r2SCAN+rVV10 predicts that F-43m TmNiSb(110)/I4mm BaSrTi<sub>2</sub>O<sub>6</sub>(100) [perovskite (110)] has a work of separation W<sub>sep</sub> of 1.75 J m-2, a shortest nearest-neighbour distance across the interface of 1.98 angstrom and an interface dipole potential step ΔV of 0.10 eV.

r2SCAN+rVV10 predicts that Fm-3m NdSe(100)/I-42d AgAlSe<sub>2</sub>(101) has a shortest nearest-neighbour distance across the interface of 2.79 angstrom and an interface dipole potential step ΔV of -1.98 eV.

r2SCAN+U gives monoclinic V<sub>7</sub>SrO<sub>12</sub> (C2/m) a net spin moment of 0.65 Bohr magnetons per atom.

r2SCAN gives orthorhombic ZnIn<sub>2</sub>O<sub>4</sub> (zinc indate) (Pnma) a mean Bader charge on zinc atoms of 1.26 e, a mean Bader charge on indium atoms of 1.95 e and a mean Bader charge on oxygen atoms of -1.29 e.

r2SCAN predicts that the 4f core orbital of iridium in orthorhombic In<sub>2</sub>Ir (Fddd) (reference: iridium, in space group 225) has a core-level binding energy referenced to the Fermi level of 59.51 eV, a XPS chemical shift of -1.29 eV, an initial-state contribution to the core-level shift of -1.47 eV and a final-state contribution to the core-level shift of 0.18 eV.

r2SCAN+SOC predicts that the (001) face of tetragonal RhLaBN (P4/nmm) (t<sub>film</sub> = 22.4 Å) (remark: doubtful: it includes the strain energy of another functional's geometry) has a surface energy of 1.05 J m-2.

r2SCAN+rVV10 gives triclinic WSn<sub>2</sub>O<sub>7</sub> (P1) a calculated energy gap of 2.72 eV.

r2SCAN gives monoclinic Sc<sub>15</sub>LuSr<sub>16</sub>O<sub>40</sub> (Cm) a net spin moment of 0.00 Bohr magnetons per atom.

r2SCAN gives MgNb2O5 (Cmcm) a density of 4.268 g cm⁻³, an average distance from each atom to its closest neighbor of 1.907 angstrom, a lattice parameter along the a axis of 3.923 angstrom, a lattice constant b of 10.15 angstrom, a lattice parameter c of 11.34 angstrom and an avg. 1NN shell distance (Nb site) of 1.754 angstrom.

r2SCAN predicts that tetragonal Ga<sub>2</sub>SbP (I-42d) (remark: without LO-TO splitting) has a maximum zone-center phonon frequency (no LO-TO splitting) of 356 cm⁻¹.

PBEsol predicts that monoclinic WTiVSi<sub>6</sub> (P2) has a density of states within about 0.2 eV of the Fermi energy of 0.414 states/eV per atom, a Hill shear modulus of 154.7 GPa, a Young's modulus (Voigt–Reuss–Hill average) of 365.2 GPa, a ν<sub>H</sub> of 0.181, a polycrystalline P-wave velocity of 7.925 km s⁻¹ and a shear sound speed (polycrystalline) of 4.947 km s⁻¹.

PBEsol+DMFT gives orthorhombic CrAs<sub>2</sub> (chromium diarsenide) (Pnn2) (under an applied pressure of 10 GPa) a largest local d moment surviving at long times in the paramagnet of 2.360 μB and a max. instantaneous d moment of 2.792 μB.

r2SCAN+rVV10 with HSE06 band edges predicts that P-3m1 MgAl2C2(10-11) on I-42d CuGaSe2(110) has an E<sub>v</sub>(MgAl<sub>2</sub>C<sub>2</sub>) - E<sub>v</sub>(CuGaSe<sub>2</sub>) of 0.113 eV and an E<sub>c</sub>(MgAl<sub>2</sub>C<sub>2</sub>) - E<sub>c</sub>(CuGaSe<sub>2</sub>) of 1.28 eV.

r2SCAN+U gives monoclinic Np<sub>3</sub>ZnRb<sub>2</sub>O<sub>12</sub> (C2/m) a net spin moment of 0.06 Bohr magnetons per atom.

r2SCAN+U gives rhombohedral CoCaF<sub>6</sub> (R-3) an E<sub>VBM</sub> − E<sub>VBM</sub>(opposite spin) of 0.39 eV and an opposite-spin CBM relative to the overall CBM of 0.57 eV.

HSE06 + spin-orbit coupling predicts that holes in NaBa2ReO6 (Fm-3m) has a thermopower at 600 K for a doping level of 1e+18 cm⁻³ of 837 μV/K, a thermopower at 600 K for a doping level of 1e+19 cm⁻³ of 638 μV/K, a thermopower at 600 K for a doping level of 1e+20 cm⁻³ of 440 μV/K and a thermopower at 600 K for a doping level of 1e+21 cm⁻³ of 242 μV/K.

r2SCAN+rVV10 predicts that Fm-3m LiCl(100)/Pnnm FeSe<sub>2</sub>(101), coincidence cell 2 has a work of separation W<sub>sep</sub> of 0.238 J m-2, a shortest nearest-neighbour distance across the interface of 3.14 angstrom and an interface dipole potential step ΔV of -0.166 eV.

r2SCAN+rVV10 with HSE06 band edges gives monolayer In2Se3-tet stacked on monolayer HfS<sub>2</sub> an E<sub>c</sub>(In<sub>2</sub>Se<sub>3</sub>-tet) - E<sub>c</sub>(HfS<sub>2</sub>) of 0.819 eV.

SOGGA gives orthorhombic Bi<sub>4</sub>InAg<sub>3</sub>Sr<sub>2</sub> (C222) a density of states within about 0.4 eV of the Fermi energy of 0.309 states/eV per atom.

r2SCAN gives cubic InMnTa<sub>6</sub> (Pm-3) a C11 of 356 GPa, a C12 of 90.8 GPa and a C44 of 82.4 GPa.

r2SCAN gives tetragonal GaIr<sub>4</sub>La<sub>2</sub>As<sub>3</sub> (P-4m2) a bare conduction-electron plasma energy E<sub>p</sub> of 3.38 eV, a lowest unscreened intraband plasma energy over electric-field directions of 2.51 eV, a lowest-energy plasmon of 16.22 eV, a solar absorptance of an opaque sample of 50 %, a visible light transmittance of a 10 nm film of 31 % and a width of the hyperbolic frequency range of 0.00 eV.

r2SCANh, of the electrons alone, at long wavelengths gives orthorhombic CaGa<sub>2</sub>Se<sub>4</sub> (calcium selenogallate) (Fddd) a refractive index anisotropy (Δn) of 0.289 and a n of 2.430.

r2SCAN+rVV10 predicts that monoclinic In<sub>4</sub>ScI<sub>7</sub> (C2/m) has a nearest-neighbour bond length d(Sc–I) of 2.81 angstrom and a nearest-neighbour bond length d(In–I) of 3.13 angstrom.

r2SCAN gives orthorhombic In<sub>4</sub>PtY (Cmcm) a PDOS(E<sub>F</sub>) of yttrium 4d orbitals per eV per atom of Y of 0.40, a PDOS(E<sub>F</sub>) of platinum 5d orbitals per eV per atom of Pt of 0.11, a PDOS(E<sub>F</sub>) of indium 5s orbitals per eV per atom of In of 0.037 and a PDOS(E<sub>F</sub>) of indium 5p orbitals per eV per atom of In of 0.16.

r2SCAN predicts that cubic Zn<sub>2</sub>Ag (Fd-3m) has a calculated energy gap of 0.00 eV.

r2SCAN gives cubic AlIrNiTi (F-43m) an electron effective mass m* of 1.10 m0.

HSE06 predicts that tungsten substituting for titanium (W<sub>Ti</sub>) in tetragonal Al<sub>2</sub>Ti (I4<sub>1</sub>/amd) (1 of 8 replaced) has a density of states within about 0.4 eV of the Fermi energy of 0.369 states/eV per atom.

B3LYP predicts that BaY2CuO5 (Pnma) has a cell volume per atom of 14.1 Å³ per atom. As measured, it has a volume of 13.66 Å³/atom (293 K, diffraction).

r2SCAN gives La2CuAl3 (Fmmm) a reflectance at 450 nm of 50 %, a reflectance at 550 nm of 49 %, a reflectance at 633 nm of 49 % and a reflectance at 650 nm of 49 %.

r2SCAN+rVV10 predicts that orthorhombic Y<sub>2</sub>OTe<sub>2</sub> (Ibam) has a distance to the convex hull of 102 meV/atom, an atomisation energy per atom of 5.70 eV per atom, a density of 6.01 g cm⁻³ and a DFT+SOC formation energy of -2.386 eV per atom.

r2SCAN+rVV10 predicts that AgSbSeS (R3m) has a density of 5.35 g cm⁻³.

r2SCAN-L predicts that trigonal Ag<sub>2</sub>SrSeTe (P3m1) has an electron effective mass m* of 0.14 m0.